Calculated properties

compound; symmetry; system; method; remark; result; expt.
Hf2TiCrC4; C2/m; (010) surface, 7.8 Å film; HSE06; -; "D(E) averaged from about 0.2 eV below to about 0.2 eV above E_F 0.099 states/eV per atom; spin polarization near E_F -32.98 %; maximum local spin moment 2.088 μB"; -
BaCoRhGe2(001) surface; I-4m2; terminated by a half layer of Ba, with Ge beneath; r2SCAN; -; Δz of surface Ba (positive away from the slab center) -0.30 Å; -
Ca2HgF6; Immm; -; AM05; doubtful; harmonic average of the effective mass of holes over crystal directions 3.186 mₑ; -
SrZnSb2(410) surface; Pnma; ZnSb-terminated, with Sr beneath; r2SCAN+rVV10; -; "Δz of surface Sb (positive away from the slab center) 0.14 Å; Δz of surface Zn (positive away from the slab center) -0.35 Å"; -
Rb2PbO3; Cmc21; -; r2SCAN; -; "max. EO coefficient r_ij 3.04 pm/V; largest EO figure of merit n³r 18.4 pm/V; max. EO figure of merit n³r/ε_r (ε_r parallel to the field) 2.19 pm/V"; -
MnV2O6; C2/m; -; r2SCAN+U; -; "elastic constant C11 59.5 GPa; elastic constant C12 10.7 GPa; elastic constant C13 20.2 GPa; elastic constant C22 177 GPa; elastic constant C23 60.2 GPa; elastic constant C33 92.8 GPa"; -
Na2CrO4; Cmcm; -; r2SCAN shifted to the HSE06 gap; -; "n_a(589 nm) 1.94; refractive index along the b axis at 589 nm 1.96; refractive index along the c axis at 589 nm 1.95"; refractive index = 1.788 (powder, at 589 nm, greatest principal value, grain immersion in white light), refractive index = 1.765 (powder, at 589 nm, least principal value, grain immersion in white light)
ZnBeTe2(102) surface; I-42d; Te-terminated, with Zn2Be2Te2 beneath; r2SCAN+rVV10; -; theoretical surface electronic gap 2.14 eV; -
Sr3PoO6; P21/c; -; r2SCAN; -; "m*_DOS (electrons) 1.0 mₑ; conduction-band effective DOS at 300 K 2.6e+19 per cm³; energy difference between the first and second conduction bands 0.00 eV; hole effective mass 4.6 mₑ; hole DOS effective mass 10 mₑ; effective density of states for holes at T = 300 K 8.1e+20 per cm³"; -
HfTe5(010) on a Bi4O7(100) substrate, lattice match 2; -; -; r2SCAN+rVV10; this method failed a lab check: work of separation; interface separation energy 0.247 J/m^2; -
In5Ga2Bi2; Cmce; -; r2SCAN+rVV10; -; ρλ along the worst axis 17.7 ×10⁻¹⁶ Ω m²; -
BeZnS2(110) surface; I-42d; 3.6 Å thin film; LDA; -; theoretical E_g (direct) 3.813 eV; -
Ba3SrPt; C2/m; -; r2SCAN+rVV10; -; "electric field gradient V_zz at Sr -3.78 ×10²¹ V/m²; Sr-site field-gradient asymmetry parameter 0.01; Sr quadrupolar coupling constant C_Q (absolute value) 27.9 MHz; highest-frequency Sr NQR line 4.65 MHz"; -
Zr2Ni2SnSb; I-42d; 121Sb Mössbauer spectroscopy; r2SCAN; -; "Sb Mössbauer isomer shift with respect to InSb 2.71 mm/s; antimony nuclear quadrupole coupling e²Qq -0.57 mm/s; electric field gradient V_zz at Sb 1.30 ×10²¹ V/m²; Sb-site field-gradient asymmetry parameter 0.00"; -
BaNbTeO6; P-31c; -; HSE06; -; theoretical E_g (with SOC) 0.00 eV; -
Li3ScO3; R-3; -; r2SCAN; -; largest principal value of the r2SCAN BTE lattice thermal conductivity tensor at 300 K 8.41 W m-1 K-1; -
Cs2NaCl3; Cmcm; -; r2SCAN+rVV10 shifted to the HSE06 gap; -; "n_a(589 nm) 1.63; refractive index along the b axis at 589 nm 1.63; refractive index along the c axis at 589 nm 1.62"; -
Zr3Ru4Al; Pmmm; -; r2SCAN; -; formation enthalpy -0.73 eV atom⁻¹; -
ScFeB2; Pnma; -; r2SCAN; -; "site-projected magnetic moment of Sc -0.12 μB; site-projected magnetic moment of Fe 1.30 μB"; -
La2Ag3Ga4Al; P-4m2; -; r2SCAN; -; density of states at the Fermi level 0.40 per eV per atom; -
Mg4Ag3Ga2; C2/m; -; r2SCAN; -; volume per atom 18.1 Å^3/atom; -
Sc3TlB; Pm-3m; -; r2SCAN; -; "reflection dip wavelength λ_dip 450 nm; reflectance at the local minimum of the reflection spectrum 38 %"; -
Fe4PtNi; P6/mmm; +2% biaxial strain in the (0001) plane; PBEsol; -; volume per atom 11.8 Å^3/atom; -
Ra3MgTa2O9; P-3m1; -; r2SCAN shifted to the HSE06 gap; -; "index of refraction at 589 nm for light polarized perpendicular to the c-axis 2.10; refractive index along the c axis at 589 nm 2.08"; -
Sr2Mg6In3; P-62m; -; r2SCAN; -; "ε_1 at 633 nm -6.9; ε_2 at 633 nm 14"; -
AgCrCl6; C2/m; -; r2SCAN+U+rVV10; -; volume per atom 22.9 Å^3/atom; -
Cs3Sc3ZrTe8; R-3m; -; r2SCAN+rVV10; -; "electric field gradient V_zz at Cs -11.6 ×10²¹ V/m²; Cs-site field-gradient asymmetry parameter 0.59; Cs quadrupolar coupling constant C_Q (absolute value) 0.961 MHz; highest-frequency Cs NQR line 0.198 MHz; electric field gradient V_zz at Sc 0.59 ×10²¹ V/m²; Sc-site field-gradient asymmetry parameter 0.90"; -
Th2NiB10; Pbam; -; r2SCAN; -; ρλ along the worst axis 19.3 ×10⁻¹⁶ Ω m²; -
C9H10ClNO3; Cc; -; r2SCAN+rVV10; -; "effective mass of electrons along the crystallographic b axis 1.5 mₑ; electron effective mass along an axis tilted 12 degrees from [101] 2.0 mₑ; electron effective mass along an axis tilted 7 degrees from [10−1] 16 mₑ"; -
YRh4CuGa2; P4/mmm; -; r2SCAN; -; average interband contribution to Im(ε) in the 800–2500 nm range 25; -
LaLuTi2O5S2; I4mm; -; r2SCAN; -; bulk modulus B_0 137 GPa; -
Y3CoPt; P2_1/c; -; r2SCAN; -; formation enthalpy -0.53 eV atom⁻¹; -